Calculated properties

| compound | symmetry | case | method | remark | calculated band gap [eV] | measured |
|---|---|---|---|---|---|---|
| monoclinic ordered Rb0.5K1.5MgGe | Pm, monoclinic | - | HSE | - | 0.20 | - |
| triclinic C6H14Cl2FeNO5 | P-1, triclinic | - | HSE | - | 3.63 | - |
| triclinic AsBi2S6SbSe2 | P1, triclinic | on the lattice of In2SbAsS6Se2 | HSE | - | 2.35 | - |
| orthorhombic F5Li2Pd | Cmcm, orthorhombic | - | HSE | - | 2.87 | - |
| trigonal Cd2HgMg3Se6 | P3m1, trigonal | at 8 GPa | DFT-LDA | - | 1.06 | - |
| tetragonal CrN5Ti2Zr2 | I4mm, tetragonal | - | GGA-PBEsol | not the ground state | 0.00 | - |
| hexagonal GeReTa | P-62m, hexagonal | - | HSE | - | 0.00 | - |
| rhombohedral ScSe3Y | R3c, rhombohedral | - | HSE | - | 2.40 | - |
| tetragonal CuP2Ti | P4/nmm, tetragonal | on the lattice of CuZrP2 | HSE | - | 0.00 | - |
| BaAg2GaGe | I4mm | - | r²SCAN | - | 0.00 | - |
| monoclinic La2O5Sr2 | C2/m, monoclinic | - | HSE | - | 4.97 | - |
| tetragonal CoMn2Ni3W6 | P4mm, tetragonal | - | MGGAC | - | 0.00 | - |
| orthorhombic Ni4SiSm | Cmmm, orthorhombic | - | r²SCAN | 4f levels left out | 0.00 | - |
| zinc blende CuI | - | - | PBE0 | - | 2.74 | band gap = 3.06 eV (sphalerite, 298 K) |
| NbMoTe4 | - | sheet | DFT-LDA | - | 0.00 | - |
| CuAlSiTe4 | I-4 | - | HSE06+D3 | - | 1.38 | - |
| tetragonal ordered LaAs0.8P0.2 | I4/mmm, tetragonal | - | GGA-PBEsol | - | 0.00 | - |
| rhombohedral ordered In0.8Ga0.2N | R3m, rhombohedral | - | revTPSS | - | 0.00 | In0.8Ga0.2N (alloy, P63mc): band gap = 0.98 eV (film, 10 K, photoluminescence) |
| monoclinic Cs5FS2 | C2/c, monoclinic | - | r²SCAN+rVV10 | - | 2.74 | - |
| monoclinic CuSTe2 | Cm, monoclinic | on the lattice of AgTe2S | HISS | - | 0.00 | - |
| HgHfS2 | P3m1 | - | r²SCAN+rVV10 | - | 0.21 | - |
| wurtzite SZn | - | +2% biaxial strain in the (10-10) plane | vdW-DF-cx | - | 2.06 | unstrained SZn (2H, P63mc): band gap = 3.91 eV (2 K, gap at Gamma) |
| tetragonal Al2As3B | I-4m2, tetragonal | at 2 GPa | r²SCANh | - | 1.61 | - |
| tetragonal CdIn2Po4 | I-4, tetragonal | - | HSE | - | 0.55 | - |